tetragonal Cr1 La2 O6 (I4̄2m) by HSE -> calculated band gap 3.69 eV [experiment: Cr1 La2 O6 (C2/c): band gap = 2.39 eV (powder, diffuse reflectance absorption edge)]
B3 ZnO, (001) in-plane biaxial strain of -0.75% by GGA-PBEsol -> calculated band gap 0.57 eV [experiment: unstrained ZnO (zinc blende, F-43m): band gap = 3.27 eV]
Cd1 Te1, +3% equibiaxial strain in (001), other strain components zero by GGA-PBEsol -> calculated band gap 0.44 eV [experiment: unstrained Cd1 Te1 (cubic, F-43m): band gap = 1.45 eV]
rhombohedral La1 Rb1 S2 (R3̄m) by HSE -> calculated band gap 3.50 eV [experiment: La1 Rb1 S2 (R-3m): band gap = 3.84 eV (doped, band edge in photoluminescence excitation)]
orthorhombic Pt1 Si1 Y1 (Pnma) by r²SCAN -> calculated band gap 0.00 eV
orthorhombic B8 Cr1 Ti1 (Pmmm) by r²SCAN -> calculated band gap 0.00 eV
trigonal Ge3 Si1 (P3m1), (0001) in-plane biaxial strain of -4.5% by PBEsol0 -> calculated band gap 0.88 eV
Al1 N1, under 4.5 GPa by HSE06+D3(BJ) -> calculated band gap 5.74 eV [experiment: Al1 N1 (wurtzite, P63mc) at ambient pressure: band gap = 6.2 eV (300 K, direct)]
hexagonal As1 Au1 Li2 (P6₃/mmc) by HSE -> calculated band gap 0.00 eV
tetragonal Rb1 Sb3 Zn4 (P4/mmm) by HSE -> calculated band gap 0.00 eV
tetragonal Cs1 In1 O2 (I4̄2d) by DD-r2SCANH with spin-orbit coupling -> calculated band gap 4.68 eV
hexagonal C1 Ge1 Ti1 W1 (P6₃mc) by r²SCAN -> calculated band gap 0.00 eV
ScGaO3 (R3c), -1% uniaxial strain along [0001] by GGA-PBE -> calculated band gap 4.00 eV
tetragonal Bi2 Br1 Lu1 O4 (P4/mmm), at the lattice parameters of LuBi₂O₄Cl by HSE06@PBE -> calculated band gap 2.13 eV
monoclinic K2 S4 Si1 Zn1 (C2) by r2SCAN+rVV10 -> calculated band gap 3.81 eV
orthorhombic Au1 Cs1 Se1 (Cmcm) by HSE -> calculated band gap 2.60 eV